Calculated properties

At the HSE06 level, TaGaF6 in No. 13 shows a calculated E_gap of 5.00 eV.
According to GW (G₀W₀@r2SCAN), gahnite (Al2ZnO4) has a calculated E_gap of 7.21 eV.
At the HSE06 level, Pu2CuLiO8 in No. 65 shows a calculated E_gap of 0.39 eV.
According to HSE06, LiAu3La4 in No. 25 has a calculated E_gap of 0.00 eV.
At the HSE06+D3 level, Be3I4Br2 in No. 33 shows a calculated E_gap of 5.17 eV.
At the r2SCAN+rVV10 level, ordered Na0.5Li0.5Br0.5Cl0.5 in No. 186 shows a calculated E_gap of 5.62 eV.
According to r2SCAN+D3(BJ), CsPbBiBr6 in P312 (on the lattice of CsPbBiCl6) has a calculated E_gap of 3.33 eV.
At the HSE06 level, PaPtFeO6 in No. 163 shows a calculated E_gap of 2.83 eV.
According to HSE06, PdCuK2F6 in No. 139 has a calculated E_gap of 3.27 eV.
According to HSE06, Y5La3Se8 in No. 166 has a calculated E_gap of 0.00 eV.
According to HSE06, olivine CoPO4 has a calculated E_gap of 2.91 eV.
At the HSE06 level, V3Se4S2 in P-6m2 shows a calculated E_gap of 0.00 eV.
According to HSE06, NpY3Na4Se8 in No. 166 has a calculated E_gap of 1.96 eV.
At the HISS+SOC level, Ta4Os in I4/m shows a calculated E_gap of 0.00 eV.
According to LDA, V2ZnO6 in No. 38 (pressure: 8 GPa) has a calculated E_gap of 1.38 eV. Experimentally, V2ZnO6 (C2/m) at ambient pressure has a band gap of 2.09 eV (powder, diffuse reflectance).
According to HSE06+D3, CSe2 in No. 205 (pressure: 2 GPa) has a calculated E_gap of 2.96 eV.